[r2SCAN+rVV10] Ba5Sn2Sb6 (space group No. 55): formation energy = -1.0 eV/atom
[r2SCAN meta-GGA] SrCaRhCu (space group No. 38): states at the Fermi level per eV per atom of its element (Sr 4d) = 0.32, states at the Fermi level per eV per atom of its element (Ca 3d) = 0.20, states at the Fermi level per eV per atom of its element (Rh 4d) = 0.39, states at the Fermi level per eV per atom of its element (Cu 3d) = 0.094
[r2SCAN+U+rVV10] CuSiF6·4H2O (space group No. 14): electrons per atom (filled shells, O 2p) = 5.0, band centre from the valence band top (filled shells, O 2p) = -3.91 eV, electrons per atom (filled shells, F 2p) = 5.6, band centre from the valence band top (filled shells, F 2p) = -3.35 eV
[r2SCAN meta-GGA] TaNb4Ir5 (space group P4/mmm): mean Bader basin volume (Ta) = 12.6 Å³, mean Bader basin volume (Nb) = 12.7 Å³, mean Bader basin volume (Ir) = 19.0 Å³
[r2SCAN with spin-orbit coupling in second variation] WFe (space group No. 194): orbital moment of the most magnetic atom in r2SCAN = 0.145 μB
[r2SCAN with HSE06 band edges] AIS (space group No. 166), antisite Ag on the In sublattice (Ag_{In}), Δμ at the growth limit of lowest defect ΔHf (remark: further charges may be stable): formation energy with Fermi level at valence band top (charge 0) = 1.47 eV, formation energy with Fermi level at valence band top (charge -1) = 1.72 eV, formation energy with Fermi level at valence band top (charge -2) = 2.09 eV
[r2SCAN+U] nickel ultraphosphate (space group No. 2) (remark: the magnetic order is undecided): magnetic moment = 0.1 μB/atom
[Boltzmann equation in r2SCAN] CuAuS (space group No. 63): share of the lattice thermal conductivity that is tunnelling between modes at 300 K by the Boltzmann equation in r2SCAN = 3.09 %, ratio of the best direction's lattice thermal conductivity to the worst's at 300 K by the Boltzmann equation in r2SCAN = 2.62, lattice thermal conductivity in its worst direction at 300 K by the Boltzmann equation in r2SCAN = 1.61 W/(m K), mean width of the phonons, as a share of their frequency, at 300 K by the Boltzmann equation in r2SCAN = 3.31 %, mean lattice thermal conductivity in r2SCAN at 300 K = 2.97 W/(m K)
[r2SCAN+rVV10] C3H4BrCdN3S (space group No. 14): elastic constant (C11) = 26.2 GPa, elastic constant (C12) = 13.2 GPa, elastic constant (C13) = 13.2 GPa, elastic constant (C22) = 28.8 GPa, elastic constant (C23) = 12.7 GPa, elastic constant (C33) = 16.3 GPa
[r2SCAN meta-GGA] aluminium oxide (space group No. 12), Ge diffusing interstitially, θ-phase, +4 charge state (remark: In r2SCAN a form with the displaced host atom further from the guest, or the host further rearranged, lies up to 0.2 eV below the lowest compact form): migration barrier (along [0 1 0]) = 1.55 eV, upper bound on the migration barrier (in all three dimensions) = 2.72 eV
[r2SCAN+rVV10] tricalcium dibismuthide (space group No. 164), T = 600 K: frequency below which heat is carried in 100 nm grains (50%) = 33 cm-1, frequency below which heat is carried in 100 nm grains (90%) = 113 cm-1
[r2SCAN meta-GGA] ScZn2Ge (space group No. 123): interband ε2 (0.5 eV) = 20, interband ε2 (0.75 eV) = 20, interband ε2 (1 eV) = 18, interband ε2 (1.25 eV) = 22, interband ε2 (1.5 eV) = 31, interband ε2 (2 eV) = 36
[r2SCAN+rVV10] tantalum carbide (100) deposited on RbErS2 (10-11) (remark: this method failed a lab check: work of separation): work of separation = 0.42 J/m²
[r2SCAN+rVV10] Na3BiO(OH)4·2H2O (space group No. 2): nearest neighbours (O–H) = 0.97 Å, nearest neighbours (Bi–O) = 2.08 Å, nearest neighbours (Na–O) = 2.27 Å
[r2SCAN+U] TlUCl6 (space group No. 12): electrons per atom (filled shells, Tl 6s) = 2.0, band centre from the valence band top (filled shells, Tl 6s) = -2.80 eV, electrons per atom (filled shells, Tl 6p) = 0.6, electrons per atom (filled shells, U 6d) = 2.5, electrons per atom (filled shells, U 5f) = 2.6, band centre from the valence band top (filled shells, U 5f) = -0.70 eV
[r2SCAN shifted to the HSE06 gap + SOC] WMoTe2Se2 (space group No. 156): refractive index at long wavelengths = 3.79, electronic permittivity = 14.4, refractive index at 589 nm = 4.30, birefringence at long wavelengths = 0.804, birefringence at 589 nm = 0.945, onset of direct absorption at 1 per μm = 1.27 eV
[r2SCAN meta-GGA] crystalline HfMoN2/amorphous hafnium silicate stack, with 4.5 interfacial O atoms per nm² (remark: a learned potential made the glass): work function of the parted electrode = 5.096 eV
[DFT (PBEsol)] Mg2GeTe4 (space group I-42m), on the lattice of Mg2SiTe4: bulk modulus = 23 GPa
[r2SCAN+rVV10] CsKGeBr4 (space group No. 107): distance to the next valence band = 1.78 eV
[MS-B86bl] Au3PTe2S2 (space group Pc): electron effective mass = 0.53 m_e
[r2SCAN+rVV10] MnTaTe4 (space group No. 164): interband ε2 (3 eV) = 7.8, interband ε2 (5 eV) = 8.6
[r2SCAN+rVV10] NiMnS4 (space group No. 12): rms displacement at 298 K (S, a) = 0.103 Å, rms displacement at 298 K (S, b) = 0.084 Å, rms displacement at 298 K (S, c) = 0.087 Å
[r2SCAN meta-GGA] Cu5In (space group No. 189): bulk modulus = 135 GPa
[DFT (PBEsol)] Cr2ZnC (11-20) (space group No. 166), t_film = 4.2 Å: work function = 4.1 eV
[r2SCAN meta-GGA] Tl3Pu2VS6 (space group C2/m): field gradient Vzz (V) = -2.92 ×10²¹ V/m², field gradient's asymmetry (V) = 0.23, quadrupole coupling size (V) = 3.67 MHz, highest NQR line (V) = 0.782 MHz
[r2SCAN+rVV10] vertical molybdenum diselenide/phosphorene heterostructure of monolayers: binding energy = 18.56 meV/Å², spacing = 3.481 Å, interface dipole = -0.036 eV
[r2SCAN meta-GGA] Sc4IrAg3 (space group No. 123): reflectance (450 nm) = 34 %, reflectance (550 nm) = 35 %, reflectance (633 nm) = 47 %, reflectance (650 nm) = 50 %
[r2SCAN meta-GGA] gray tin (elemental tin), (110) slab, terminated by Sn over Sn: work function = 4.4 eV [experimental value: Sn (I41/amd): work function = 4.42 eV]
[a dielectric-dependent hybrid + SOC] junction between Sr0.5Pb0.5Zr0.75Ti0.25O3 and PbTi0.5Sn0.5O3 grown on PbTi0.5Sn0.5O3(001) (remark: this method failed a lab check: barrier for electrons): electron barrier from the first layer into the second = -0.354 eV
[r2SCAN meta-GGA] Heusler YAu2In: shear modulus = 24 GPa, Young's modulus = 67 GPa
[r2SCAN meta-GGA] Pd3ZnAl2 (space group No. 123): nearest neighbours (Pd–Al) = 2.60 Å, nearest neighbours (Pd–Zn) = 2.67 Å
[r2SCAN meta-GGA] Sr2CeThN4 (space group P2/m): electrons per atom (filled shells, Th 5f) = 0.7, band centre from the valence band top (filled shells, Th 5f) = -1.12 eV, electrons per atom (filled shells, N 2p) = 4.2, band centre from the valence band top (filled shells, N 2p) = -1.33 eV